Calculations on WSSe in No. 160 (external pressure of 2 GPa) with HSE06+D3(BJ) yield a calculated energy band gap of 1.33 eV. Experiment gives WSSe (R3m) an optical gap of 1.84 eV (film, 1 layer, photoluminescence band centre).
Calculations on InCu3O2 in No. 166 with HSE12s+SOC yield a calculated energy band gap of 0.00 eV.
With PBEsol, we obtain for RbCsTe in No. 129 a calculated energy band gap of 1.63 eV.
With HSE06, we obtain for C12H14FeN2O2S2 in No. 2 a calculated energy band gap of 3.21 eV.
With HSE06, we obtain for Li8As2Se in No. 71 a calculated energy band gap of 1.84 eV.
Calculations on NiNb2O6 in No. 12 with LC-ωPBE yield a calculated energy band gap of 9.39 eV. Experiment gives NiNb2O6 (columbite-type orthorhombic, Pbcn) a band gap of 2.2 eV.
Calculations on B-type Sc2O3 in No. 12 (uniaxial [001] strain of +0.75%) with LDA yield a calculated energy band gap of 3.41 eV. In experiments on unstrained Sc2O3 (Ia-3), the band gap is 6.0 eV (approximate).
With HSE06, we obtain for Ca3In2Si3O12 in No. 230 a calculated energy band gap of 5.66 eV.
Calculations on Ge2STe3 in P-3m1 with r2SCAN+rVV10 yield a calculated energy band gap of 0.00 eV.
With HSE06, we obtain for SrHfSe3 in No. 38 (with the lattice vectors of BaHfSe3) a calculated energy band gap of 0.80 eV.
Calculations on Sr3CaCd4O8 in No. 6 with r²SCAN yield a calculated energy band gap of 1.10 eV.
With r2SCAN+SOC, we obtain for Ga5P2AsSb2 in R3m (on the lattice of In5P2AsSb2) a calculated energy band gap of 0.00 eV.
Calculations on BiTe2Cl4 in No. 2 with rev-vdW-DF2 yield a calculated energy band gap of 1.04 eV.
Calculations on SrLa2O4 in No. 122 with HSE06 yield a calculated energy band gap of 5.36 eV.
Calculations on Hf2Co2In in No. 127 with HSE06 yield a calculated energy band gap of 0.00 eV.
With HSE06, we obtain for In2O3 in No. 62 a calculated energy band gap of 1.68 eV. In the lab, In2O3 (bixbyite) shows an optical gap of 3.7 eV (onset of strong direct absorption, not the fundamental gap, optical absorption).
With an optimally tuned hybrid with spin-orbit coupling, we obtain for LuYO2(O2) in No. 8 a calculated energy band gap of 7.11 eV.
Calculations on GdMn4Al8 in No. 139 with r²SCAN yield a calculated energy band gap of 0.00 eV.
Calculations on Rb2U2PuS6 in No. 12 with HSE06 yield a calculated energy band gap of 0.44 eV.
Calculations on RhNi3 in I4/mmm with PBEsol+DMFT yield a calculated energy band gap of 0.00 eV.
With DD-RSH-CAM, we obtain for SrSbO2Cl in P21/m a calculated energy band gap of 5.67 eV.
With PBEsol, we obtain for Zn7S5SeTe in No. 160 (uniaxial [0001] strain of +0.5%) (remark: doubtful: the gap is so narrow that the bands may be crossed or inverted) a calculated energy band gap of 0.13 eV.
With HSE06, we obtain for Ba3Cu2Al2F16 in No. 4 a calculated energy band gap of 5.09 eV.
With r²SCAN, we obtain for Hf2TiFe in Imm2 a calculated energy band gap of 0.00 eV.
Calculations on Rb2CrBr4 in No. 139 (with the lattice vectors of Rb2CrCl4) with HSE06 (remark: doubtful) yield a calculated energy band gap of 0.22 eV.
Calculations on InTe2 in No. 63 with r2SCAN+rVV10 yield a calculated energy band gap of 0.00 eV.
With HSE06, we obtain for Tl2PbHgCl4 in C2/m a calculated energy band gap of 2.24 eV.
With r2SCAN+D3(BJ), we obtain for K2BaTa2O7 in No. 139 a calculated energy band gap of 2.59 eV.
With r²SCAN, we obtain for La2TaN3O in No. 71 a calculated energy band gap of 0.67 eV.
Calculations on Co7Al in No. 225 with r²SCAN yield a calculated energy band gap of 0.00 eV.
With r²SCAN, we obtain for Pt6Cu5In in P2/m a calculated energy band gap of 0.00 eV.
Calculations on Rb2NiPdCl6 in No. 225 with HSE06 yield a calculated energy band gap of 1.60 eV.